Simulation summary

Formula & Symmetry & Theory & Remark & Estimated Stokes shift of Ce³⁺ [eV] & Estimated width of each of Ce³⁺'s two emission bands at 300 K [meV] \\
\hline
LiBaAl3N4 & P42/m & an estimate of Ce³⁺'s light (r2SCAN+U ΔSCF and a learned potential's force constants) & - & 0.08 & 124 \\
LiBaGaN2 & P2_1/c, No. 14 & an estimate of Ce³⁺'s light (r2SCAN+U ΔSCF and a learned potential's force constants) & - & 0.49 & 286 \\
BaSrLuSi2O2S4F3 & P-4m2 & an estimate of Ce³⁺'s light (PBEsol ΔSCF and a learned potential's force constants) & - & 0.21 & 182 \\
La3Si6N11 & P4bm, No. 100 & an estimate of Ce³⁺'s light (r2SCAN+U ΔSCF and a learned potential's force constants) & - & 0.39 & 265 \\
Gd2ZrO5 & C2/c, No. 15 & an estimate of Ce³⁺'s light (r2SCAN+U ΔSCF and a learned potential's force constants) & in a strongly distorted host & 0.54 & 306 \\
Li8Ba3Ca3Si4N12 & C2, No. 5 & an estimate of Ce³⁺'s light (PBEsol ΔSCF and a learned potential's force constants) & - & 0.32 & 235 \\
NaBaGaS3 & Pnma, No. 62 & an estimate of Ce³⁺'s light (r2SCAN+U ΔSCF and a learned potential's force constants) & - & 0.27 & 202 \\
brownmillerite-type Ca2Al2O5 & - & an estimate of Ce³⁺'s light (r2SCAN+U ΔSCF and a learned potential's force constants) & - & 1.07 & 417 \\
Li4La2BeSiO8 & P-42m, No. 111 & an estimate of Ce³⁺'s light (PBEsol ΔSCF and a learned potential's force constants) & - & 0.32 & 231 \\